When a Na2LiP3O9·4H2O(001) slab [P-1, No. 2] is calculated with r²SCAN+rVV10, the surface energy is 0.3 J/m2.

When CuP3O8 [C2/m, No. 12] is calculated with DFT (r2SCAN), the nearest neighbours (P–O) is 1.48 Å and the nearest neighbours (Cu–O) is 1.83 Å.

We ran HISS on ScMn2Ga4 [I4/mmm] and found that its density of states within about 0.2 eV of the Fermi level is 0.399 states/eV per atom, its spin polarisation near the Fermi level is 1.59 % and its largest spin moment on one atom is 4.231 μB.

We ran HSE06 with spin–orbit coupling on n-type carriers in LaNbO3(TeO3) [P-1, No. 2] (remark: The electrons are so heavy that they may hop rather than move in bands, which the calculation assumes) and found that its Seebeck coefficient at 300 K (doping 1e+18 per cm³) is -707 μV/K, its Seebeck coefficient at 300 K (doping 1e+19 per cm³) is -508 μV/K, its Seebeck coefficient at 300 K (doping 1e+20 per cm³) is -309 μV/K and its Seebeck coefficient at 300 K (doping 1e+21 per cm³) is -108 μV/K.

We ran DFT (r2SCAN) on La2MnPt7P3 [I-4m2] and found that its calculated band gap is 0.0 eV.

We ran DFT (r2SCAN) on NaAu4Ga2 [P21/c] and found that its interband ε2 (3 eV) is 9.5 and its interband ε2 (5 eV) is 4.3.

We ran r²SCAN+U on Ce2Ta2O7Cl2 [C2/m, No. 12] and found that its electrons per atom (filled shells, O 2p) is 4.8, its band centre from the valence band top (filled shells, O 2p) is -4.58 eV, its electrons per atom (filled shells, Cl 3p) is 5.4 and its band centre from the valence band top (filled shells, Cl 3p) is -3.81 eV.

When MoTe2 [C2/m, No. 12] is calculated with r²SCAN+rVV10, the exfoliation energy is 20.8 meV/Å², the exfoliation energy is 76 meV/atom, the layer states at Fermi level is 0.17 per eV per atom, the layer band overlap is 0.18 eV and the layer work function is 4.69 eV.

When chopinite Mg3(PO4)2 [P2_1/c, No. 14] is calculated with DFT (r2SCAN), the volume is 11 Å³/atom. When it is measured, the volume is 12.24 Å³/atom (296 K, diffraction).

We ran DFT (r2SCAN) on Sr2Ir3O8 [C2/m] and found that its density is 8.02 g/cm³, its energy above competing phases is 28 meV/atom and its cohesive energy is 5.28 eV/atom.

We ran DFT (r2SCAN) on Mg6Ir11B6 [Pmmm, No. 47] and found that its states at Fermi level with spin-orbit coupling is 0.18 per eV per atom and its cohesive energy with spin-orbit coupling is 5.62 eV/atom.

We ran r²SCAN+rVV10 on the (0001) surface of ScZr2NbFe8 [R3m] and found that its surface energy is 2.6 J/m2.